DFT results

Crystal	Symmetry	Case	Functional	Remark	Result	lab value
4H-Ag	P63/mmc	started as P63/mmc	DFT (r2SCAN)	-	electronic DOS in a window of about ±0.2 eV centered on the Fermi energy 0.265 states/eV per atom; Drude plasma energy ħω_p averaged over directions 9.145 eV; free-carrier plasma energy in the ab plane 9.105 eV; Drude plasma frequency for light polarized along c 9.226 eV; direction-averaged ρλ 8.623 10⁻¹⁶ Ω m²; ρλ figure of merit for basal-plane transport 8.551 10⁻¹⁶ Ω m²	Ag (Fm-3m): plasma energy 9.1 eV (Drude model parameter), plasma energy 9.2 eV (Drude fit with constant interband permittivity), plasma energy 9.01 eV (Drude fit by eye to infrared optical constants)
CaMg2Pt	Pnma, No. 62	wavelength: 350, thickness: 10	DFT (PBEsol)	-	yellowness (b*) 8; C* (CIE L*C*h) 8; solar absorptance of a flat surface 32 %; visible light transmittance of a film 10 nm thick 38 %; hyperbolic bandwidth 0.00 eV; polarization contrast in reflectance at 350 nm 12 points	-
LiBa6SbN2	P-6m2	-	r2SCAN+rVV10	-	enthalpy of formation -0.7 eV/atom	-
ThB2O5	I4_1/amd, No. 141	NSP calculation	DFT (r2SCAN)	-	mass per unit volume 5.23 g cm⁻³; E_coh 7.24 eV/atom	ThB2O5 (monoclinic, C2/m): density 5.502 g/cm³ (calculated from lattice constants, X-ray)
BaGe4	I4/mmm, No. 139	-	DFT (r2SCAN)	-	magnetic moment 0.0 μ_B/atom	-
TlBa2BiS4	C2/m, No. 12	-	r2SCAN+rVV10	-	magnetic moment 0.0 μ_B/atom	-
K3AuO	Pm-3m, No. 221	-	DFT (PBEsol)	doubtful	hole conductivity effective mass (directional harmonic mean) 1.977 m₀	-
Na3POS3	Cmc21	-	DFT (r2SCAN)	-	atomic volume 20 Å³ per atom	volume 20.36 Å³/atom (diffraction)
c-BN	-	uniaxial strain ∥ [110]: -1.5%	PET-OMat-S (machine-learned potential)	-	atomic volume 6 Å³ per atom	unstrained BN (F-43m): volume 5.91 Å³/atom (diffraction)
CsPaF6	Cmme, No. 67	-	DFT (r2SCAN)	-	mass per unit volume 5.02 g cm⁻³; E_coh 5.44 eV/atom	-
LiBC	F-43m, No. 216	-	DFT (r2SCAN)	-	mass per unit volume 2.63 g cm⁻³; energy relative to competing phases 614 meV atom⁻¹; E_coh 4.96 eV/atom	-
AgAl2AsSe2	I-4m2, No. 119	-	r2SCAN+rVV10	-	atomic volume 24 Å³ per atom	-
Lu2F3Cl3	P-6m2, No. 187	-	hybrid DFT (HSE06)	-	calculated Eg 5.9 eV	-
wurtzite CdS	P63mc	-	revPBE+D3(BJ)	-	enthalpy of formation -0.7 eV/atom	formation enthalpy -161.9 kJ/mol (hexagonal)
Pb2BiI	R-3m, No. 166	-	r2SCAN+rVV10	-	enthalpy of formation -0.3 eV/atom	-
3R-TaSe2	-	atomically thin sheet, 1 ML	PBE+D3(BJ)	-	cleavage energy 0.6 J m⁻²	-
xenotime-type LuPO4	-	-	DFT (r2SCAN)	-	electron effective mass 0.47 m₀	-
Si: silicon with 1 Al, 1 Si and 1 H added, in charge state +2, structure 77c68f	-	-	PBEsol	-	E_rel (start = 0) 0.44 eV	-
Li2O	Fm-3m	-	DFT (PBEsol)	doubtful	lattice thermal conductivity at room temperature, averaged over x, y and z 20.72 W/mK; κl,avg (300 K, no isotope scattering) 21.41 W/mK	-
Ni2PdO3	P-3m1, No. 164	transition: Néel	PBE force theorem, Monte Carlo	-	Néel temperature from the magnetic force theorem 607 K	-
Lu(OH)3	P6_3, No. 173	-	r2SCAN+D4	-	energy relative to competing phases 27 meV atom⁻¹	-
In2Cr3O12	R32	-	r2SCAN+U	-	magnetic moment 0.0 μ_B/atom	-
HfOsPtSi	C2/m	-	DFT (r2SCAN)	-	enthalpy of formation -0.8 eV/atom	-
La4O5Se	P-3m1, No. 164	-	DFT (r2SCAN)	-	atomic volume 18 Å³ per atom	-